amorphous Hf21.4Zr9.2Y3.4O66.1 by r2SCAN+rVV10 (remark: a learned potential made the glass; this method failed its lab check; its conductivities tend to be low) => Allen-Feldman thermal conductivity (100 K) 0.440 W/(m K), Allen-Feldman thermal conductivity (150 K) 0.611 W/(m K), Allen-Feldman thermal conductivity (200 K) 0.738 W/(m K), Allen-Feldman thermal conductivity (250 K) 0.828 W/(m K), Allen-Feldman thermal conductivity (400 K) 0.971 W/(m K), Allen-Feldman thermal conductivity (500 K) 1.01 W/(m K)
α-Zn2V2O7 (C2/c) by r²SCAN => energy above hull 0.0 meV/atom, cohesive energy 5.17 eV/atom, density 3.95 g/cm³
sodium lead aluminum fluoride NaPb2AlF8 (P-1) by r²SCAN => energy above hull 64 meV/atom, cohesive energy 4.48 eV/atom, density 5.53 g/cm³, formation energy with spin-orbit coupling -2.970 eV/atom
ScPt2Cd intermetallic (Fm-3m) by r2SCAN+SOC => density of states within about 0.2 eV of the Fermi level 0.471 states/eV per atom
Ca2Sc3Sn4 intermetallic (P21/c) by r²SCAN => elastic constant (C11) 104 GPa, elastic constant (C12) 43.9 GPa, elastic constant (C13) 34.4 GPa, elastic constant (C22) 99.9 GPa, elastic constant (C23) 32.7 GPa, elastic constant (C33) 113 GPa
Rb2Hg2TeO6 (C2/m) by r²SCAN => electron density of states mass 0.40 m_e, effective density of conduction states at 300 K 6.2e+18 per cm³, distance to the next conduction band 3.22 eV, hole mass 3.4 m_e, hole density of states mass 6.1 m_e, effective density of valence states at 300 K 3.7e+20 per cm³
RuFeCoGa (P4/nmm) by r²SCAN => density of states within about 0.4 eV of the Fermi level 0.603 states/eV per atom, spin polarisation near the Fermi level 9.55 %, largest spin moment on one atom 2.993 μB, energy relative to the F-43m order -14.08 meV/atom
BiFeO6SrTi (R3) by PBEsol (remark: not the ground state) => largest spin moment on one atom 3.812 μB
F11Li3Ni5O (P1) by r2SCAN+U => formation energy -2.4 eV per atom
SrInGa intermetallic (Imm2) by r²SCAN => states at the Fermi level per eV per atom of its element (Sr 4d) 0.17, states at the Fermi level per eV per atom of its element (In 5s) 0.028, states at the Fermi level per eV per atom of its element (In 5p) 0.18, states at the Fermi level per eV per atom of its element (Ga 4s) 0.051, states at the Fermi level per eV per atom of its element (Ga 4p) 0.16
calcium nitride Ca8N5 (C2/m) by r2SCAN, from the Fermi surface => mean plasma frequency 1.21 eV
CGeTi2 (R-3m) by r²SCAN => electrons per atom (filled shells, C 2p) 3.4, band centre from the Fermi level (filled shells, C 2p) -3.86 eV
La2CoNiSn4 intermetallic (Amm2) by r²SCAN => electrons per atom (filled shells, Ni 3d) 8.9, band centre from the Fermi level (filled shells, Ni 3d) -1.96 eV, electrons per atom (filled shells, Sn 5s) 1.4, band centre from the Fermi level (filled shells, Sn 5s) -7.79 eV, electrons per atom (filled shells, Sn 5p) 2.8, band centre from the Fermi level (filled shells, Sn 5p) -2.91 eV
C6H12O (Pc) by r2SCAN+rVV10 => bulk over shear modulus 1.69, longitudinal sound speed 4.16 km/s, transverse sound speed 2.39 km/s, mean sound speed 2.66 km/s, Debye temperature 405 K, minimum lattice thermal conductivity 1.3 W/(m K)
C7F9N (Fdd2) by vdW-DF-cx (remark: doubtful: it includes the strain energy of another functional's geometry) => formation energy -1.1 eV per atom
cobalt platinum telluride CoPt2Te6 (C2/m) by r2SCAN+rVV10 => absorption of a small sphere in water (400 to 700 nm) 14 μm²/μm³, absorption of a small sphere in water (700 to 1350 nm) 5.1 μm²/μm³
LaScPt2Ga (I-4m2) by r²SCAN => nearest neighbours (Pt–Ga) 2.67 Å, nearest neighbours (Sc–Pt) 2.67 Å, nearest neighbours (La–Pt) 3.24 Å
TiNbNi2 (P4/mmm) by r²SCAN => formation energy -0.2 eV per atom
AsGaLa4Se2 (P2/m) by r2SCAN+rVV10 => band centre from the Fermi level (filled shells, Se 4p) -3.87 eV
NaPdTeO6 (P-31c) by r²SCAN => resistivity times mean free path along worst axis 71.7 ×10⁻¹⁶ Ω m², spin polarisation of current -100 %
NiIn4 (Im-3m) by r²SCAN => absorption of a small sphere in water (400 to 700 nm) 15 μm²/μm³, absorption of a small sphere in water (700 to 1350 nm) 3.0 μm²/μm³
AtBrGa (P1) by r2SCAN+rVV10 => hole mass (at 26° from [11−1]) 0.63 m_e, hole mass (at 21° from [011]) 1.1 m_e, hole mass (at 18° from [1−10]) 2.8 m_e
C12H16CaK2N12O16 (C2/m), sulfur replacing nitrogen, Wyckoff site 4g, x = 0, y = 0.15, z = 0 by HSE06 => transition level above valence band (+1/-1) 4.06 eV, transition level below conduction band (+1/-1) 2.15 eV
Cs3LaAc2Te6 (C2/m) by r2SCAN+rVV10 => electron density of states mass 1.3 m_e, effective density of conduction states at 300 K 3.6e+19 per cm³, distance to the next conduction band 0.23 eV, hole mass 0.93 m_e, hole density of states mass 1.6 m_e, effective density of valence states at 300 K 5.2e+19 per cm³
Cd2Os2O7 (Fd-3m) by r²SCAN => mean on site force constant (Cd) 116 N/m, mean on site force constant (Os) 607 N/m, mean on site force constant (O) 213 N/m
PtSe2(0001) with a Ru7B3(0001) overlayer by r2SCAN+rVV10 => work of separation 2.18 J/m², shortest distance across 2.42 Å, contact potential -0.25 eV
TaVAl2 (P4/mmm) by r²SCAN => nearest neighbours (Al–Al) 2.74 Å, nearest neighbours (Ta–V) 2.74 Å
C16H13BrO4 (P-1) by r2SCAN+rVV10 => nearest neighbours (C–H) 1.08 Å, nearest neighbours (C–O) 1.22 Å, nearest neighbours (C–C) 1.38 Å, nearest neighbours (C–Br) 1.90 Å
lead plutonium vanadium oxide PbPuV2O8 (C2/m) by r2SCAN+U => other spins edge below the valence band top 0.55 eV, other spins edge above the conduction band bottom 0.95 eV
LaAu5 (F-43m) by SevenNet-0 (machine-learned potential) => bulk modulus 105 GPa
BaTeO3 (P21/m) by r²SCAN => volume 19 Å³ per atom [measured: volume 18.76 Å³/atom (diffraction)]
rubidium lithium ruthenium chloride RbLiRuCl6 (P312) by r2SCAN+rVV10 => mean electron effective mass 13.00 electron masses